Computed values

Au17InAl18S36 (Amm2, #38)
functional: B3LYP
computed energy band gap: 1.8 eV

Zr3BiTe (P4/nmm, #129)
functional: r2SCAN+rVV10
computed energy band gap: 0.0 eV

CeAsO3 (P2_1/c, #14)
functional: HSE
computed energy band gap: 3.8 eV

AuIrS2 (R-3m, #166)
functional: HSE
computed energy band gap: 2.1 eV

Tb2ErIn3Te6 (C2/m, #12)
functional: HSE
remark: 4f levels left out
computed energy band gap: 0.2 eV

Tl2GeCl4F2 (C2/m, #12)
functional: HSE
computed energy band gap: 4.1 eV

Na3VS4 (P-42_1c, #114)
functional: HSE
computed energy band gap: 2.5 eV
measured: optical gap 2.1 eV (roughly, at an unstated temperature, by diffuse reflectance, on a powder)

CTe14 (R-3m, #166)
functional: DD-r2SCANH
computed energy band gap: 1.5 eV

Na2AgP (Cmcm, #63)
functional: TASK
computed energy band gap: 1.6 eV

Rh4Pd (Immm, #71), (001) slab, 6.7 Å film
functional: HSE
computed energy band gap: 0.0 eV

Bi12GeO20 (I23, #197), on the r2SCAN structure
functional: B3LYP
computed energy band gap: 4.1 eV
measured: band gap 3.2 eV

Na2RaFeV2O8 (C2/m)
functional: HSE
computed energy band gap: 2.2 eV

Y2PdAg (Fm-3m, #225)
functional: N12-SX
computed energy band gap: 0.0 eV

La2AgCuO2Se2 (P-4m2, #115)
functional: HSE
computed energy band gap: 2.4 eV

Lu2FeCo2 (Immm, #71)
functional: r²SCAN
computed energy band gap: 0.0 eV

CsKGe2F6 (Pm, #6)
functional: HSE
computed energy band gap: 4.7 eV

Mg2BN2Br (C2/c, #15)
functional: HSE
computed energy band gap: 4.6 eV

Pd6Cu2B (Fm-3m, #225), +1% biaxial strain in the (001) plane
functional: r2SCAN+rVV10
computed energy band gap: 0.0 eV

SrBiTaO4F2 (Pc)
functional: HSE
computed energy band gap: 5.0 eV

Ag2TeI4 (I4/m, #87)
functional: HSE
computed energy band gap: 2.3 eV

CaSnS2 (P4/mmm), +3% biaxial strain in the (001) plane, other dimensions held
functional: r2SCAN+rVV10
computed energy band gap: 0.0 eV

Rb2UBr4F2 (C2/m, #12)
functional: HSE
computed energy band gap: 3.4 eV

PbBi2S4 (R-3m, #166)
functional: HSE
computed energy band gap: 1.4 eV

Ga2Si2O7 (P21/c), (010) surface, 14.1 Å film
functional: HSE
computed energy band gap: 4.7 eV

TiMo7 (Cmmm, #65)
functional: r2SCAN+D3(BJ)-ATM
computed energy band gap: 0.0 eV

Na6VF12 (P-1)
functional: HSE
computed energy band gap: 2.5 eV

ZrPd2 (I4/mmm)
functional: r²SCAN
computed energy band gap: 0.0 eV

CuP2TeO8 (P2_1/m, #11)
functional: HSE
computed energy band gap: 4.1 eV

CaMnCl4 (P2/m, #10)
functional: HSE
computed energy band gap: 5.1 eV

Y3Pd4 (R-3, #148)
functional: r²SCAN
computed energy band gap: 0.0 eV

monoclinic Cu2GeS3 (Cc)
functional: HSE
computed energy band gap: 1.2 eV
measured: band gap 1.59 eV (exciton photoluminescence)

YCo2BGe (I4mm, #107)
functional: HSE12
computed energy band gap: 0.0 eV